Hf4Ti2In3N3 (C2/c) by r2SCAN -> ρλ figure of merit along the worst transport axis 21.5 ×10⁻¹⁶ Ω m²
Cs2ThCl6 (Fm-3m), K incorporated on the Cs sublattice, 1-in-8 replacement by r2SCAN -> lattice parameter a 10.79 Å, mean dopant-site bond length (CN = 12) 3.770 Å, relative change in volume per atom -1.069 %
YTiSi (P4/nmm), (0 0 1) slab, Y termination above Si by r2SCAN -> atom-projected moment m of the Ti atoms closest to the surface 0.65 μ_B
Cu2ZnSiSe2S2 (C2), (0 0 1) slab, half a layer of Zn termination above Se, from the bulk band edges by HSE06 -> surface ionization energy 5.74 eV
GaB2N2As (P3m1), cell parameters taken from GaB2N2P by LDA -> DOS near E_F (about ±0.4 eV) 0.135 states/eV per atom
OsO2Br2 (I4/mmm) by HSE06 -> largest magnitude of the magnetisation integrated over one Os-centred atomic sphere 0.65 μ_B, largest magnitude of the magnetisation integrated over one Br-centred atomic sphere 0.15 μ_B
Na5AuO4 (C2/m) by r2SCAN -> calculated electronic band gap 2.18 eV
1T-HfS2 (P-3m1) by r2SCAN+rVV10 shifted to the HSE06 gap -> static refractive index n(0) 2.75, electronic contribution to the dielectric constant 7.59, index of refraction at 589 nm 3.07, Δn (long-wavelength limit) 0.363, refractive-index anisotropy at 589 nm 0.490, E_onset (direct absorption, α = 1/μm) 2.78 eV [experiment: refractive index = 2.49, electronic permittivity = 6.2 (in the basal plane)]
Hf3Ir5B2 (P4/mbm), CB electrons by r2SCAN+SOC (remark: The undoped crystal's own electrons and holes change the coefficient by 10 μV/K or more up to 10²¹ per cm³ at 300 K, up to 10²¹ at 600 K and up to 10²¹ at 900 K, and the second set's often at heavier doping and lower temperature too. Those values hang on the overlap, and on giving electrons and holes the same relaxation time. r2SCAN can close a real gap. HSE06 gives these bands no gap) -> S (300 K, doping 1e+18 cm⁻³) 0 μV/K, S (300 K, doping 1e+19 cm⁻³) 0 μV/K, S (300 K, doping 1e+20 cm⁻³) 0 μV/K, S (300 K, doping 1e+21 cm⁻³) 0 μV/K
Ni2PtAg3Bi6 (R-3), +0.5% biaxial strain in the (0001) plane by r2SCAN -> wavenumber of the lowest-lying optical phonon at the Brillouin zone centre (negative if imaginary) 54.45 cm-1
Sr2Pd3AuGe4 (P-4m2) by r2SCAN -> incompressibility 91 GPa
WSb2O6 (P-1), electrons by r2SCAN+SOC -> S (600 K, doping 1e+18 cm⁻³) -591 μV/K, S (600 K, doping 1e+19 cm⁻³) -392 μV/K, S (600 K, doping 1e+20 cm⁻³) -195 μV/K, S (600 K, doping 1e+21 cm⁻³) -34 μV/K
Tl6TeO12 (R-3) by r2SCAN -> C15 9.6 GPa
Ta2AlC on AlN(10-10) by r2SCAN -> areal energy density of the interface 2.29 J/m^2
BeTe(100) [F-43m] on top of La2O2Se(01-11) [P-3m1] by r2SCAN+rVV10 with HSE06 band edges -> band offset VBM(BeTe) − VBM(La2O2Se) 1.43 eV, band offset CBM(BeTe) − CBM(La2O2Se) 0.56 eV
Ca4P2Te (Fd-3m) by r2SCAN+rVV10 -> electric field gradient V_zz at Ca -0.80 ×10²¹ V/m², EFG asymmetry parameter η at the Ca site 0.00, size of the Ca NMR quadrupolar coupling C_Q 0.787 MHz, highest Ca NQR frequency 0.169 MHz, electric field gradient V_zz at P -1.32 ×10²¹ V/m², EFG asymmetry parameter η at the P site 0.00
ordered OsOBr0.5Cl1.5 (C2) by LDA -> cell volume per atom 17.4 Å³ per atom
RuZn6 (Fm-3m) by PBEsol+DMFT -> largest long-lived d-shell local moment in the paramagnetic state 0.076 μ_B, maximum equal-time d-shell moment 1.305 μ_B, quasi-particle mass in units of the bare band mass 1.060
C4H12Br6O4Ta2 (P-1), external pressure of 1.5 GPa by HSE12+SOC -> average electron effective mass 5.05 m0
NiCu6Au5 (Cmmm) by r2SCAN -> reflectivity at 450 nm 55 %, reflectivity at 550 nm 64 %, reflectivity at 633 nm 71 %, reflectivity at 650 nm 71 %
IO2 (P2_1/c) by r2SCAN+rVV10 and r2SCAN -> wavenumber of the most intense infrared band 557 cm-1, intensity of the strongest infrared line 370 km/mol, combined IR intensity of all vibrational modes 2393 km/mol, maximum polar-mode LO frequency ω_LO 828 cm-1
TiMn2Fe (F-43m) by r2SCAN -> plasma frequency 1.00 eV, root-mean-square Fermi velocity 1.95 ×10⁵ m/s, ρλ 108 ×10⁻¹⁶ Ω m², spin polarization of the current -72 %
Li3Cu2PtO6 (C2/m) by r2SCAN -> calculated band gap in the semiconducting spin channel 2.66 eV
CrRh3Zn2 (P4/mmm) by r2SCAN -> G 79.9 GPa, elastic modulus 212 GPa, negative ratio of transverse to axial strain 0.32, density 10.2 g/cm³, modulus of hydrostatic compression 199 GPa, elastic anisotropy index Aᵁ 1.6
Tl2In2CrCl6 (C2/m) by HSE06 -> calculated electronic band gap 2.50 eV
Sr3MgGe2 (Ibam) by r2SCAN -> nearest-neighbour bond length d(Mg–Ge) 2.87 Å, nearest-neighbour bond length d(Sr–Ge) 3.15 Å
Ta3Zr/HfSiO4 stack by r2SCAN (remark: a learned potential made the glass; this method failed a lab check: effective work function on HfO₂) -> effective work function (EWF) 4.015 eV
Ti6NiS2 (P-62m) by r2SCAN -> absorption cross section per unit volume of a small sphere in water from 400 to 700 nm 14 μm²/μm³, absorption cross section per unit volume of a small sphere in water from 700 to 1350 nm 3.8 μm²/μm³
BaAgZn2Ga (Imm2), external pressure of 3 GPa by r2SCAN -> wavenumber of the lowest-lying optical phonon at the Brillouin zone centre (negative if imaginary) 42.47 cm-1
LiHfRhSn (F-43m) by r2SCAN -> average electron effective mass 1.90 m0
zinc-blende ZnS (F-43m), Cl on S's site next to a vacancy of Zn by HSE06 (remark: the host may rearrange around Cl_S–v_Zn(+1); the host may rearrange around v_Zn(+1)) -> E_b for Fermi energy at the valence band edge (positive means attraction) 0.66 eV
YNbO4(010) [C2/c]/YCuO2(10-10) [P6_3/mmc] stack by r2SCAN+rVV10 -> interface separation energy 1.28 J/m^2, shortest film–substrate distance 2.20 Å, interfacial dipole shift 0.856 eV